Computed values

crystal, space group, case, theory, remark, result, experimental value
3R-moly disulfide, R3m, "iodine-for-sulfur substitution (I_S) (site 2 of 2), 1 of 32 replaced", DD-RSH-CAM, -, net spin magnetization integrated over the cell 1 μ_B; largest local magnetic moment (spin contribution) 0.339 μ_B, -
Ca4GeO6, R-3c, -, r2SCAN, -, calculated band-gap energy 4.26 eV, -
orthorhombic LaSc2Ga4, Immm, -, r2SCAN, -, real part of the relative permittivity at 633 nm 0.78; Im(ε) at 633 nm 15, -
tetragonal Mg5Ga3, I4/mcm, -, r2SCAN, -, enthalpy of formation -0.13 eV per atom, -
monoclinic HfS2Br2, C2/m, "nanosheet, 2 monolayers", SCAN+rVV10, -, cleavage energy 0.20 J m⁻², -
tetragonal Ru2CuNi, P4mm, using the Ru2PtNi cell parameters, r2SCAN, -, average nearest-neighbor distance ⟨d_NN⟩ 2.601 angstrom; average nearest-neighbor distance at the 12-coordinate Cu site 2.668 angstrom, -
tetragonal copper monoxide (CuO), I4/m, -, r2SCAN, -, vibrational Helmholtz free energy at 50 K 59 meV atom⁻¹; vibrational Helmholtz free energy at 100 K 57 meV atom⁻¹; vibrational Helmholtz free energy at 200 K 47 meV atom⁻¹; vibrational Helmholtz free energy at 298 K 30 meV atom⁻¹; vibrational Helmholtz free energy at 600 K -63 meV atom⁻¹; vibrational Helmholtz free energy at 1000 K -242 meV atom⁻¹, -
tetragonal ZnF2 (110) on top of cubic InSb (110), -, -, r2SCAN+rVV10, -, interface separation energy 0.734 J m⁻²; smallest cross-interface atomic separation 2.27 angstrom; interface dipole Δ 1.14 eV, -
AlSbI6, C2/m, -, HSE06, -, calculated band-gap energy 2.68 eV, -
monoclinic Hf2Zr4BC3, C2, -, r2SCAN, -, mass density 8.085 g cm⁻³; average nearest-neighbor distance ⟨d_NN⟩ 2.298 angstrom; unit-cell edge length a 5.806 angstrom; unit-cell edge length b 9.946 angstrom; c-axis length 5.798 angstrom; β (conventional cell) 109.4 degrees, -
tetragonal ScMnFeSi2, I-4m2, -, r2SCAN, -, ρλ along the worst axis 21.4 ×10⁻¹⁶ Ω m²; spin polarization P of the electric current 56 %, -
hexagonal Ti (10-10) on top of bcc Cr (100), -, -, r2SCAN+rVV10, -, interface separation energy 4.15 J m⁻²; smallest cross-interface atomic separation 2.50 angstrom; Φ(Ti) − Φ(Cr) 0.00 eV, -
tetragonal CaMg8Ir4, I4/mmm, -, r2SCAN, -, reflectivity for light of wavelength 450 nm 43 %; reflectivity for light of wavelength 550 nm 49 %; reflectivity for light of wavelength 633 nm 49 %; reflectivity for light of wavelength 650 nm 50 %, -
AgCoPO4, P-1, at 300 K, r2SCAN+U, -, phonon frequency below which 50% of the heat is carried for a grain size of 100 nm 90 1/cm; phonon frequency below which 90% of the heat is carried for a grain size of 100 nm 287 1/cm, -
rhombohedral sodium metathioborate (NaBS2), R-3c, -, r2SCAN+rVV10, -, cell volume per atom 19.9 Å³ per atom, volume = 20.65 Å³/atom (diffraction)
orthorhombic LiCd2CrF8, Cmmm, -, r2SCAN with spin–orbit coupling, -, MAE per unit volume 0.016 MJ/m³; E_MCA 0.015 meV per magnetic atom; net spin magnetization 0.22 T, -
ZnGaSnSb3, Imm2, -, r2SCAN+rVV10, -, bulk modulus B 51 GPa, -
monoclinic P2Se, P2_1/m, "lead-for-phosphorus substitution (Pb_P) (next to 3 P), 1 of 16 replaced", LDA, doubtful: it includes the strain energy of another functional's geometry, energy of substitution 0.91 eV, -
Ca3Ir4Al7, C2/m, -, r2SCAN, -, cell volume per atom 18.2 Å³ per atom, -
orthorhombic NaNiPu2S4, Cmcm, -, r2SCAN, -, calculated band gap of the insulating spin channel 1.45 eV, -
hexagonal Y3Rh2In4, P-6, -, r2SCAN, -, rigidity modulus 37.7 GPa; E 98.9 GPa; transverse contraction ratio 0.31; mass density 7.67 g cm⁻³; B 88.5 GPa; A_U 1.1, -
rhombohedral CaMg2Zn9, R-3m, -, r2SCAN, -, electronic density of states at the Fermi level N(E_F) 0.27 per eV per atom, -
monoclinic Sr2AgAuO4 (110) surface, C2/m, terminated by half a plane of SrAg over O, r2SCAN, -, calculated E_g(surface) 1.71 eV, -
orthorhombic AlCoRuNi, Pmmm, -, HSE06, -, calculated band-gap energy 0.00 eV, -